DFT results

NiBi2 intermetallic (C2/m, no. 12), +2.4% [001] uniaxial strain
functional: r²SCAN
average volume per atom: 24.4 Å3/atom

rhodium phosphide (Rh3P2) (P-4m2, no. 115)
functional: r2SCAN+SOC
average volume per atom: 13.9 Å3/atom

monoclinic BaBiO3 (C2/m), +1.5% uniaxial strain along [001]
functional: PBEsol
average volume per atom: 16.4 Å3/atom
measured: unstrained BaBiO3 (C2/m): volume = 16.42 Å³/atom (diffraction)

InSb3S2Se2Te2 (Cm)
functional: r2SCAN+D3(BJ)
average volume per atom: 28.0 Å3/atom

La2Mg14Ga3 intermetallic (R-3m, no. 166)
functional: r²SCAN
average volume per atom: 22.7 Å3/atom

strontium calcium tin oxide (SrCa3Sn2O8) (Pm, no. 6)
functional: vdW-DF3-opt1
average volume per atom: 13.4 Å3/atom

ordered W0.5Mo0.5Ru (P4/mmm, no. 123)
functional: PET-OMat-S (machine-learned potential)
average volume per atom: 14.9 Å3/atom

Zr3MoCN3 (P4/mmm)
functional: MACE-MPA-0 (machine-learned potential)
average volume per atom: 11.8 Å3/atom

strontium lithium hafnium selenide (Sr2Li2HfSe5) (C2/m, no. 12), -0.5% (001) biaxial strain
functional: HSE06
average volume per atom: 24.4 Å3/atom

Ti8Si2C3N (Cm, no. 8)
functional: PET-OMat-S (machine-learned potential)
average volume per atom: 12.6 Å3/atom

C21H15NS2 (P-1)
functional: r2SCAN+rVV10
average volume per atom: 10.3 Å3/atom

gold copper gallium telluride (AuCuGa2Te4) (I-42m, no. 121)
functional: r2SCAN+SOC
average volume per atom: 28.7 Å3/atom

C14H14CdCl2N2O4 (P-1)
functional: r2SCAN+rVV10
average volume per atom: 10.3 Å3/atom

BaLaNi2 intermetallic (Amm2, no. 38)
functional: r²SCAN
average volume per atom: 27.4 Å3/atom

nickel gallium arsenide (Ni3GaAs3) (P3m1, no. 156)
functional: r2SCAN+rVV10
average volume per atom: 15.0 Å3/atom

potassium manganese vanadium chloride (KMnVCl6) (P312, no. 149)
functional: r2SCAN+U+rVV10
average volume per atom: 26.6 Å3/atom

EuHg5 (Cmmm)
functional: r²SCAN
average volume per atom: 25.9 Å3/atom

HfTi2SnC4 (P3m1)
functional: PET-OMat-S (machine-learned potential)
average volume per atom: 14.5 Å3/atom

CsVCl3 (P63/mmc), +0.5% biaxial strain in the (0001) plane
functional: PET-OMat-S (machine-learned potential)
average volume per atom: 30.0 Å3/atom
measured: unstrained CsVCl3 (P63/mmc): volume = 27.28 Å³/atom (diffraction)

Cs5P2Br2 (Cmce, no. 64)
functional: r2SCAN+rVV10
average volume per atom: 40.4 Å3/atom

indium tin bismuth antimonide (In4Sn4BiSb3) (P-43m, no. 215)
functional: PET-OMAD-S (machine-learned potential)
average volume per atom: 31.3 Å3/atom

Mg11Cu4In9 intermetallic (Cmmm, no. 65)
functional: r²SCAN
average volume per atom: 20.4 Å3/atom

lithium rhodium tin oxide (LiRhSnO4) (Imma, no. 74)
functional: r²SCAN
average volume per atom: 11.7 Å3/atom

radium actinium iron oxide (RaAcFe2O5) (P4/mmm, no. 123)
functional: r²SCAN
average volume per atom: 14.2 Å3/atom